Task: estimate the r2SCAN result for IrNiMg4La2 (Amm2).
Answer: ⟨q_Bader⟩(La) 1.11 e, ⟨q_Bader⟩(Mg) 1.01 e, ⟨q_Bader⟩(Ni) -2.80 e and ⟨q_Bader⟩(Ir) -3.48 e

Task: estimate the vdW-DF-cx result for DyAsTe (Pnma).
Answer: V/N 24.4 Å³/atom
Experiment gives it a volume of 24.71 Å³/atom (153 K, diffraction).

Q: What does B3LYP give for AlLiNaBTe4 (I-4)?
A: The magnetization M is 0.00 Bohr magnetons per atom.

Q: What does r2SCAN with HSE06's shift give for non-crystalline Ge0.48Se0.4Si0.12 (remark: a learned potential made the glass; this method failed a lab check: Tauc gap, between like materials)?
A: The calculated optical band gap Eg from the Tauc plot is 0.770 eV.

Q: What does r2SCAN give for Mg on Zn's site next to a vacancy of O in InGaZnO4 (P2/m) (an ordered alloy)?
A: The metastable trap level Et − Ev (2+/+) is 1.60 eV and the metastable trap level Et − Ev (+/0) is 1.48 eV.

Task: estimate the r2SCAN result for Ru4VZr3 (P4/mmm).
Answer: normalized volume derivative of the magnetic moment, (V/M)(dM/dV) 1.93 and bulk modulus 200 GPa

Q: What does MACE-MPA-0 (machine-learned potential) give for Al2Ta4ZrHfC8 (P1)?
A: The shear modulus (VRH average) is 160.5 GPa, the Hill Young's modulus EH is 405.5 GPa, the highest Γ-point phonon frequency of the simulation cell is 714.0 cm-1, the ΔE_mix vs. P1 HfTa2AlC4 and P1 ZrTa2AlC4 is 2.251 meV/atom, the Poisson's ratio (Voigt–Reuss–Hill average) is 0.263 and the vL (polycrystal) is 6.913 km/s.

Q: What does PBEsol, with the gap widened to HSE06's give for ZrPtSn (F-43m) (carriers: holes)?
A: The ε∞ (scissor-corrected to the HSE06 gap) is 15.9 and the static permittivity εs (HSE06-corrected band gap) is 19.9.

Task: estimate the r2SCAN result for MgTaRuRh (F-43m).
Answer: average Bader volume of Mg 4.9 Å^3, average Bader volume of Ta 13.9 Å^3, average Bader volume of Ru 20.8 Å^3 and average Bader volume of Rh 20.7 Å^3

Task: estimate the rVV10 result for C14H12N2O4 (P-1) ((001) biaxial strain, ε = -1.6%) (remark: doubtful: the cell isn't fully relaxed).
Answer: directionally averaged hole effective mass (harmonic mean) 3.580 m0, E(ε) − E(0) 0.262 meV/atom and mean in-plane stress (negative in compression) -0.123 GPa

Q: What does a learned potential, harmonic, on a structure that the potential relaxed and DFT didn't give for VMnO4 (C2/m)?
A: The lowest Γ-point optical phonon frequency from a machine-learned potential (negative if imaginary) is 110 cm-1, the MLIP highest zone-center phonon frequency without the non-analytical correction is 972 cm-1, the phonon ω_min over cell-doubling q (ML potential, < 0 if imaginary) is 53 cm-1, the most negative phonon frequency (MLIP, 0 if no imaginary modes) is 0 cm-1, the MLIP maximum phonon frequency is 1017 cm-1 and the average phonon frequency from a machine-learning interatomic potential is 407 cm-1.

Q: What does LDA give for AuAgMg2Ba (I4mm)?
A: The N(E) within ~0.2 eV of EF is 0.492 states/eV per atom.

Q: What does r2SCAN give for AlCu4Y (Cmmm)?
A: The resistivity temperature coefficient α at 300 K is 0.36 % per K, the ρ(77 K) is 1.7 μΩ-cm, the ρ_wire (8 nm, 300 K, best of three axes) is 18 μΩ-cm, the current-weighted carrier mean free path ℓ (300 K) is 9.5 nm, the Drude momentum relaxation time at 300 K is 13 fs and the electron thermal conductivity ke at 300 K (WF law) is 69 W m-1 K-1.

Task: estimate the r2SCAN result for Mg6ZrS8 (Fm-3m).
Answer: isochoric specific heat capacity (298 K) 0.685 kJ/(kg K)

Q: What does r2SCAN+rVV10 give for C14H14O3 (P-1)?
A: The 11 component of the elastic stiffness tensor in Voigt notation is 21.1 GPa, the 12 component of the elastic stiffness tensor in Voigt notation is 6.6 GPa, the 13 component of the elastic stiffness tensor in Voigt notation is 6.6 GPa, the 22 component of the elastic stiffness tensor in Voigt notation is 31.8 GPa, the 23 component of the elastic stiffness tensor in Voigt notation is 8.6 GPa and the 33 component of the elastic stiffness tensor in Voigt notation is 31.2 GPa.

Q: What does HSE06 give for NH6CuSe2O6Cl (Pnma)?
A: The calculated VBM–CBM gap is 4.02 eV.

Q: What does r2SCAN give for PdRu5Y6 (Immm)?
A: The reflectance at a wavelength of 450 nm is 38 %, the reflectance at a wavelength of 550 nm is 44 %, the reflectance at a wavelength of 633 nm is 51 % and the reflectance at a wavelength of 650 nm is 53 %.

Q: What does r2SCAN give for SnPt2Ba2 (Immm)?
A: The Im ε_inter at ħω = 0.5 eV is 37, the Im ε_inter at ħω = 0.75 eV is 30, the Im ε_inter at ħω = 1 eV is 18, the Im ε_inter at ħω = 1.25 eV is 18, the Im ε_inter at ħω = 1.5 eV is 11 and the Im ε_inter at ħω = 2 eV is 16.

Task: estimate the r2SCAN+rVV10 result for Cmcm TiSi2(021) on Fm-3m NiSi2(110).
Answer: work of separation per unit area 2.23 J/m2, shortest interatomic distance across the interface 2.17 Å and contact potential difference 0.18 eV

Task: estimate the r2SCAN result for Pt2LaSb2 (P21/m) (remark: metallic, and in good metals electrons carry most of the heat).
Answer: ratio of bulk modulus to shear modulus 3.76, longitudinal elastic wave velocity (vl) 3.73 km/s, transverse acoustic velocity 1.65 km/s, mean sound velocity vm 1.87 km/s, Debye temperature θD 195 K and minimum lattice thermal conductivity 0.48 W m-1 K-1

Q: What does r2SCAN give for Al3RhLa3Ge2 (P-62m)?
A: The ⟨q_Bader⟩(La) is 1.37 e, the ⟨q_Bader⟩(Rh) is -2.60 e, the ⟨q_Bader⟩(Al) is 0.64 e and the ⟨q_Bader⟩(Ge) is -1.72 e.

Q: What does HSE06+D3 give for NO2 (P-1) (remark: without LO-TO splitting)?
A: The top zone-centre optical mode is 1899 cm-1.
In experiments on NO2 (Im-3), the highest zone-centre phonon is 1724 cm⁻¹ (Raman).

Q: What does r2SCAN with HSE06 band edges give for a F_O center in V2Zn4O9 (P21) (position 2a, x/a = 0.01, y/b = 0.18, z/c = 0.08)?
A: The trap level Et − Ev (+/0) is 2.92 eV and the trap depth Ec − Et (+/0) is 1.07 eV.

Q: What does r2SCAN+rVV10 give for wurtzite CuI (P63mc)?
A: The single-axis rms displacement u_rms (Cu, 298 K) is 0.154 Å and the single-axis rms displacement u_rms (I, 298 K) is 0.122 Å.